Computed values

trigonal Si3N4 (10-10) covered by tetragonal AgLaOS (001) / r2SCAN+rVV10 / work of separation (WoS): 1.71 J/m2 / shortest film–substrate distance: 2.07 Å / dipole potential step across the interface: -0.0564 eV
O6Si2SrV in C2/c, 300 K / r2SCAN+U / phonon frequency below which 50% of the heat is carried for a grain size of 100 nm: 107 cm⁻¹ / phonon frequency below which 90% of the heat is carried for a grain size of 100 nm: 360 cm⁻¹
monoclinic ZrO2 in P21/c, Ga on Zr's site next to Ta on Zr's site / HSE (remark: the host may rearrange around Ga_Zr–Ta_Zr(+2)) / ε(+2/+1) − Ev: 0.37 eV / Ec − ε(+2/+1): 4.84 eV
InO8Ta3 in Cm / HSE / calculated Eg^dir: 1.39 eV / crystallographic density Dx: 7.99 g/cc / decomposition energy (negative if stable): 112 meV per atom
AgAlCu5Pt(11-20) surface in R3m, slab thickness = 6.2 Å / r²SCAN (remark: doubtful) / electronic density of states near the Fermi level (within about 0.2 eV): 0.342 states/eV per atom
HfPd9Y2 in P4/mmm / r²SCAN / ⟨q_Bader⟩(Y): 1.73 e / ⟨q_Bader⟩(Hf): 1.85 e / ⟨q_Bader⟩(Pd): -0.59 e
orthorhombic nickel monogermanide, under uniaxial strain of +2% in the [001] direction, other dimensions fixed / r²SCAN / lowest zone-center optical phonon frequency (negative if imaginary): 102.0 cm⁻¹
FeGeMnRh in F-43m / r²SCAN / compression modulus: 137 GPa
ordered LaSe0.25S0.75 in Pm-3m / r2SCAN+rVV10 / volume: 26 A^3/atom
Sr3Zn in P4/mmm / GGA-PBEsol / electronic density of states near the Fermi level (within about 0.2 eV): 0.906 states/eV per atom / mean Fermi speed: 3.481 10⁵ m/s / intraband plasma frequency ωp (isotropic average): 3.171 eV / ωp (basal plane): 3.063 eV / intraband plasma frequency ωp (E ∥ c): 3.376 eV / direction-averaged resistivity scaling figure of merit (ρ0λ): 23.49 10⁻¹⁶ Ω m²
Ba2InSbSe5 in Cmc2_1 / r2SCAN+rVV10 / volume: 30 A^3/atom [expt.: volume = 29.56 Å³/atom (153 K, diffraction)]
D022 Ni3V, under biaxial strain of -1.5% in the (001) plane / GGA-PBEsol / electronic density of states near the Fermi level (within about 0.2 eV): 0.677 states/eV per atom / mean Fermi speed: 2.784 10⁵ m/s / strain-induced change in total energy: 5.550 meV per atom / direction-averaged in-plane stress σip (positive for tension): -5.515 GPa